Simulation summary

LaRh6Si3Sb (space group P-6m2)
functional: HSE06
calculated band gap with spin-orbit coupling: 0.00 eV

CdS0.886Se0.114 (space group F-43m), statistically disordered mixed crystal
functional: HSE06
calculated band gap with spin-orbit coupling: 2.02 eV
calculated gap bowing: 0.24 eV
bowing with spin-orbit coupling: 0.32 eV

triclinic La7Ag8ScO16 (space group P-1)
functional: r2SCANh
calculated band gap with spin-orbit coupling: 3.85 eV
density: 5.96 g/cm³
energy above competing phases: 27 meV/atom

1T-TaSe2 (space group P-3m1)
functional: r2SCAN+rVV10
calculated band gap with spin-orbit coupling: 0.00 eV
experimental value: TaSe2 (P63/mmc): band gap 0 eV (a metal, no gap)

tetragonal Sr2CaPd3Sb4 (space group P-4m2)
functional: HSE06
calculated band gap with spin-orbit coupling: 0.00 eV

In3Te2 (space group R-3m)
functional: r2SCAN+rVV10
calculated band gap with spin-orbit coupling: 0.00 eV

tetragonal Ba4Sr5Ir (space group I4/mmm)
functional: r2SCAN
calculated band gap with spin-orbit coupling: 0.00 eV

V0.25Nb1.75O5 (space group C2/c), random alloy
functional: HSE06
calculated band gap with spin-orbit coupling: 3.60 eV